r2SCAN predicts that LiSrTa2O6(OH) in Ama2 has a B of 57.3 GPa.
In experiments on Ca3 Co2 O6 (R-3c), the bulk modulus is 154 GPa (powder, 295 K, synchrotron XRD in a diamond anvil cell to 32 GPa). r²SCAN+U predicts that Ca3 Co2 O6 in C2/c has a B of 123 GPa.
r²SCAN+rVV10 gives Ca2 Ga1 Ge1 P1 in P21/m a B of 41.1 GPa.
r2SCAN gives Ge2 La4 Sb1 in I-42d a B of 50.3 GPa.
r2SCAN predicts that Ag1 Pd2 Pt3 in P-3m1 has a B of 206 GPa.
r2SCAN predicts that β′-Mg9Si5 has a B of 62.3 GPa.
r2SCAN gives N3 Sc4 Zn1 in P63/mmc a B of 135 GPa.
r2SCAN predicts that neodymium iridate pyrochlore (remark: 4f moments left out) has a B of 201 GPa.
r2SCAN gives NZP-type calcium zirconium phosphate a B of 92.4 GPa.
r2SCAN gives Ba3Ag2 in R-3 a B of 15.4 GPa.
r2SCAN predicts that ZrFe2P2 in I4/mmm has a B of 202 GPa.
r2SCAN gives diopside-type CaMgGe2O6 a B of 90.4 GPa.
r²SCAN+rVV10 gives Al1 Ca1 Cu1 Sr1 in R3m a B of 22.4 GPa.